Simulation summary

| Formula | Space group | System | Method | Remark | Result | experiment |
|---|---|---|---|---|---|---|
| MgZrN2 | #166 | O_{N} | r2SCAN with HSE06 band edges | further charges may be stable | trap depth E_c − E_t (0/+1) 0.00 eV | - |
| BaSi(AsO4)2 | #12 | - | r2SCAN | - | E_above_hull 42 meV per atom; cohesive energy 5.08 eV atom⁻¹; density 4.58 g/cc | - |
| SiTe2 | #166 | - | r2SCAN, with independent particles | - | imaginary part of the film's refractive index at 365 nm 1.76; film n at 365 nm 3.68 | - |
| RbCaCeCl6 | #163 | - | r2SCAN+U | - | Ce magnetic moment 0.99 μ_B | - |
| ZrCr5P3 | #11 | - | r2SCAN | - | cell volume per atom 13.3 A^3/atom | volume = 13.13 Å³/atom (293 K, diffraction) |
| Cs2Rb2K3NaS4 | Fmm2 | - | AM05 | - | E_form -0.96 eV atom⁻¹ | - |
| CuPt3O8 | #166 | evaluated at temperature T = 300 K | r2SCAN+rVV10 | - | third-order force as a percentage of the second-order force for classical thermal displacements 12; Γ_4ph as a percentage of Γ_total for heat-carrying phonons 4; percentage of κ_lat carried by phonon coherences 1 | - |
| monoclinic HfO2 | P21/c | N on O's site next to interstitial F | r2SCAN | N_O–F_i(+3) can rearrange into a lower defect; the host may rearrange around N_O–F_i(+3); N_O–F_i(+2) can rearrange into a lower defect; the host may rearrange around N_O–F_i(+2); N_O–F_i can rearrange into a lower defect | trap level E_t − E_v (+2/+3) 0.80 eV | - |
| ZnFeSiO4 | #63 | - | r2SCAN+U | - | cell volume per atom 10.7 A^3/atom | - |
| ordered Cu2HgSi0.5Ge0.5S4 | #6 | - | PBEsol | - | cell volume per atom 19.1 A^3/atom | - |
| CrMnAsP | Pm | 1 + 1 superlattice | HSE06 | doubtful: it relaxed to a cell whose proportions differ from the given one's by over 8% | D(E) averaged from about 0.4 eV below to about 0.4 eV above E_F 0.234 states/eV per atom; degree of spin polarisation around E_F 65.51 %; largest on-site spin moment 4.126 μ_B | - |
| CoPd2Pt2 | #139 | (001) surface, outermost layer Pd, subsurface Pt | r2SCAN | - | surface formation energy 1.76 J/m2 | - |
| Na4CaBi2 | #122 | - | HSE06+D3 | - | net magnetization 0.00 μB/atom | - |
| ZnIn3AsSe4 | #1 | hole carriers | HSE06+SOC | - | maximum S²σ/τ at 300 K for abs(S) ≥ 100 μV/K 6.9 ×10¹⁰ W/(m K² s) | - |
| Ti4TaBi | #2 | - | r2SCAN | - | total spin magnetic moment with spin-orbit coupling 1.96 μB per formula unit | - |
| Fe2AuO | #46 | - | r2SCAN+SOC | - | spin-only saturation magnetization μ₀M_s 1.51 T | - |
| AgAu7Ga2 | #139 | - | r2SCAN | - | K_0 121 GPa | - |
| Pb2Ti3O8 | #12 | (31-1) surface, outermost layer O, subsurface O and Ti, from the bulk band edges | HSE06 | - | VBM depth below vacuum 6.12 eV | - |
| ZnGaSbTe | Pmn21 | no spin | r2SCAN+rVV10 | - | calculated E_g^dir 0.91 eV | - |
| LaTe3 | Cmcm | - | r2SCAN+SOC | The undoped crystal's own electrons and holes change the coefficient by 10 μV/K or more up to 10²¹ per cm³ at 300 K, up to 10²¹ at 600 K and up to 10²¹ at 900 K, and the second set's often at heavier doping and lower temperature too. Those values, of which some even have their sign reversed, hang on the overlap, and on giving electrons and holes the same relaxation time. r2SCAN can close a real gap. HSE06 gives these bands no gap | intrinsic conductivity normalised by the relaxation time τ at 300 K 650 ×10¹⁸ per Ω m s; intrinsic conductivity normalised by the relaxation time τ at 600 K 650 ×10¹⁸ per Ω m s; intrinsic conductivity normalised by the relaxation time τ at 900 K 650 ×10¹⁸ per Ω m s | - |
| ordered LiIn0.5Al0.5Se1.5S0.5 | #1 | - | MACE-MPA-0 (machine-learned potential) | - | Voigt–Reuss–Hill shear modulus 17.65 GPa; Young's modulus (Voigt–Reuss–Hill average) 45.04 GPa; highest phonon frequency at q = 0 for the cell used in the calculation 384.6 cm⁻¹; ΔH_mix relative to Li2InAlSe4 (I-4) and Li2InAlS4 (I-4) 5.094 meV per atom; Poisson's ratio ν_H in the Hill approximation 0.276; isotropic aggregate V_P 3.971 km s⁻¹ | - |
| ordered Sr0.25Ca0.75Te0.5S0.5 | #65 | - | PBEsol | - | cell volume per atom 28.1 A^3/atom | - |
| BiIrS | #198 | conduction electrons | HSE06+SOC | - | maximum PF/τ at 300 K 22 ×10¹⁰ W/(m K² s); maximum PF/τ at 600 K 56 ×10¹⁰ W/(m K² s); maximum PF/τ at 900 K 81 ×10¹⁰ W/(m K² s) | - |
| ScInCl4 | #60 | - | r2SCAN+rVV10 | - | principal component of the electric field gradient at the scandium site 0.75 ×10²¹ V/m²; Sc-site field-gradient asymmetry parameter 0.12; magnitude of C_Q(Sc) 3.98 MHz; position of the highest-frequency peak in the scandium NQR spectrum 0.851 MHz; principal component of the electric field gradient at the indium site 3.60 ×10²¹ V/m²; In-site field-gradient asymmetry parameter 0.72 | - |
| GdRu2P2 | #139 | (101) surface, outermost layer P, subsurface Ru | r2SCAN | - | workfunction 4.83 eV | - |
| V3Zn2 | #139 | - | r2SCAN | - | net magnetization 0.00 μB/atom | - |
| Fe5Pd | #123 | - | r2SCAN | - | cell volume per atom 12.4 A^3/atom | - |
| ZrTi2Se6 | #12 | two-dimensional crystal, thickness 1 layer | rev-vdW-DF2 | - | workfunction 5.50 eV | - |
| Ti4Sn2N | #139 | - | r2SCAN | - | interband imaginary permittivity ε″ at 3 eV 16; interband imaginary permittivity ε″ at 5 eV 11 | - |
| Ba2SiN2 | #64 | - | r2SCAN | without LO-TO splitting | highest phonon wavenumber at q = 0 (without LO–TO splitting) 852 cm⁻¹ | - |
| ThOSe(001)/Ge(100) interface | - | - | r2SCAN+rVV10 | - | interface separation energy 0.891 J/m2; shortest interatomic distance across the interface 3.11 angstrom; dipole-induced potential shift at the interface 0.463 eV | - |
| ZnBeS2 | #122 | - | r2SCAN | - | basal-plane hole effective mass 0.79 mₑ; hole effective mass along c 0.79 mₑ | - |